La2(HPO3)3 (space group Pnma); r2SCAN shifted to the HSE06 gap; absorption threshold for vertical transitions at α = 1 μm⁻¹ 7.37 eV; calculated absorption onset relative to the band gap 0.08 eV; absorption threshold for vertical transitions at α = 10 μm⁻¹ 7.58 eV; α_direct at λ = 589 nm 0.00 per μm; ideal solar conversion efficiency of a 0.5 micron thick PV cell without phonon-assisted absorption 0.0 %
La3Cu4Sn4 (space group Immm); r2SCAN; average imaginary part of the interband relative permittivity (800–2500 nm) 20
LaRuGeN (space group P4/nmm); r2SCAN; electric field gradient V_zz at N 1.39 ×10²¹ V/m²; EFG asymmetry parameter η at the N site 0.00; magnitude of e²qQ/h at the N site 0.688 MHz; highest ν_NQR(N) 0.516 MHz
BaYAgSe3 (space group Cmcm), Y vacancy, in the growth that favours it most; r2SCAN+rVV10 with HSE06 band edges; defect formation energy ΔH_D,q (q = +1, E_F = E_V) 2.17 eV; defect formation energy ΔH_D,q (q = -2, E_F = E_V) 3.14 eV; defect formation energy ΔH_D,q (q = -3, E_F = E_V) 4.12 eV
amorphous Se0.41Te0.25Ge0.24Si0.1; r2SCAN+rVV10 (remark: a learned potential made the glass; its conductivities tend to be high); κ_min (Cahill-Pohl, 300 K) 0.26 W m-1 K-1; high-temperature limit of the Cahill-Pohl minimum thermal conductivity 0.27 W m-1 K-1; longitudinal speed of sound 2.29 km/s; transverse sound speed c_T 1.27 km/s
cubic Laves phase GdNi2; BEEF-vdW (remark: the magnetic order is undecided); total magnetic moment per atom 0.0 μB/atom; vs observed: saturation moment per atom 2.307 μB (magnetization)
BHSe (space group C2/m); r2SCAN+rVV10 shifted to the HSE06 gap; absorption threshold for vertical transitions at α = 1 μm⁻¹ 3.63 eV; calculated absorption onset relative to the band gap 0.37 eV; absorption threshold for vertical transitions at α = 10 μm⁻¹ 5.58 eV; α_direct at λ = 589 nm 0.00 per μm; ideal solar conversion efficiency of a 0.5 micron thick PV cell without phonon-assisted absorption 0.9 %
Eu3TiPt4 (space group P4/mmm); HSE06; formation enthalpy -0.8 eV/atom
K2OsBr4Cl2 (space group C2/m); r2SCAN+rVV10 shifted to the HSE06 gap; long-wavelength refractive index 2.03; ε_∞ 4.12; refractive index n (λ = 589 nm) 2.20; static electronic birefringence 0.029; birefringence at 589 nm 0.118; absorption threshold for vertical transitions at α = 1 μm⁻¹ 2.64 eV
SrAg5In (space group I-4m2); r2SCAN; mean atomic volume 21 Å³/atom
BeTe (space group F-43m), +3.38% shear strain between [110] and [001]; r2SCAN0; calculated band gap 3.4 eV; vs observed: unstrained BeTe (F-43m): band gap 2.8 eV (indirect)
zirconium disulfide (space group P6_3mc); r2SCAN and r2SCAN+rVV10; ω_LO,max 349 cm⁻¹